According to r2SCAN meta-GGA, MoReOsB₆ (space group Ama2, orthorhombic) has a bulk modulus B of 335 GPa.
At the r2SCAN meta-GGA level, α-Zn₂V₂O₇ shows an atomic volume of 13.2 Å^3/atom. When Zn2V2O7 (C2/m) is measured, the volume is 12.71 Å³/atom (diffraction).
At the r2SCAN+rVV10 level, bcc Cs (110)/hexagonal GaN (112̄0) (remark: this method failed a lab check: work of separation) shows an ideal work of separation of 0.571 J/m2.
At the r2SCAN+SOC level, electrons as charge carriers in CsK₂Sc(PO₄)₂ (space group P3̄m1, trigonal) shows a Seebeck coefficient S at T = 600 K and doping concentration 1e+18 cm⁻³ of -673 uV/K, a Seebeck coefficient S at T = 600 K and doping concentration 1e+19 cm⁻³ of -475 uV/K, a Seebeck coefficient S at T = 600 K and doping concentration 1e+20 cm⁻³ of -284 uV/K and a Seebeck coefficient S at T = 600 K and doping concentration 1e+21 cm⁻³ of -139 uV/K.
According to r2SCAN+rVV10, hexagonal Pt₂B (0001)/cubic PbS (100) has a shortest film–substrate distance of 2.41 Å.
According to r2SCAN+rVV10, In₅P₃S₃ (space group Pmm2, orthorhombic) has a centre of gravity of the occupied S 3p states with respect to the top of the valence band of -2.39 eV.
At the r2SCAN meta-GGA level, the (101̄0) facet of Zr₂MoB₆ (space group P6/mmm, hexagonal) (18.6 Å film) shows a work function φ of 4.13 eV.
According to r2SCAN meta-GGA, Bi₂ZnO₆ (space group P4₂/mnm, tetragonal) has a product of resistivity and electron mean free path along the least favourable axis of 596 ×10⁻¹⁶ Ω m².
At the r2SCAN meta-GGA level, Zr₃GaP (space group Cmcm, orthorhombic) shows a n(Zr 4d) per atom summed over filled states of 3.1, an occupied Zr 4d band centre relative to E_F of -1.91 eV, a n(Ga 4s) per atom summed over filled states of 1.2, an occupied Ga 4s band centre relative to E_F of -6.39 eV, a n(Ga 4p) per atom summed over filled states of 2.5 and an occupied Ga 4p band centre relative to E_F of -1.83 eV.
According to r2SCAN+D4, an atomically thin sheet of SrI₂ (space group R3̄m, rhombohedral) (1 layer) has a cleavage energy of 0.11 J/m2.
According to HSE06 hybrid DFT, Ti₂NbWN₂ (space group P4mm, tetragonal) has a DOS within ~0.2 eV of E_F of 0.486 states/eV per atom.
At the HSE06 hybrid DFT level, Rb2SnPbAsBi (space group Pm) shows an energy difference ΔE with respect to the P3m1 arrangement having 0% dissimilar-atom pairs of -0.436 meV atom⁻¹.
According to PBEsol+U, Ni₂ScSbO₆ (space group R3, rhombohedral) has an ion-clamped dielectric constant of 4.79, an ionic dielectric constant ε_ion of 8.11, a refractive index n of 2.19, a birefringence δ of 0.022, a normal-incidence reflectance below the band gap of 0.139 and an electronic polarisability of 14.5 Å³ per formula unit.
According to HSE06 hybrid DFT, nickel at the titanium position in CaTi₂O₅ (space group Pbam, orthorhombic) (site 4h at 0.12 0.64 0.5) (remark: further charges may be stable) has a (+4/+3) level relative to the valence band maximum of 0.61 eV, a (+4/+3) level's depth below the conduction band minimum of 3.68 eV, a (+3/-1) level relative to the valence band maximum of 0.77 eV, a (+3/-1) level's depth below the conduction band minimum of 3.52 eV, a (-1/-2) level relative to the valence band maximum of 2.22 eV and a (-1/-2) level's depth below the conduction band minimum of 2.07 eV.
According to r2SCAN+SOC, a neutral silicon vacancy in Nb₄AuSiC₂ (space group P6̄m2, hexagonal) (32-atom cell) has a DOS within ~0.4 eV of E_F of 0.461 states/eV per atom.
At the r2SCAN+U level, Pu₃Br₃F₅ (space group P6̄2m, hexagonal) shows a site-resolved magnetic moment (Pu) of 4.72 Bohr magnetons.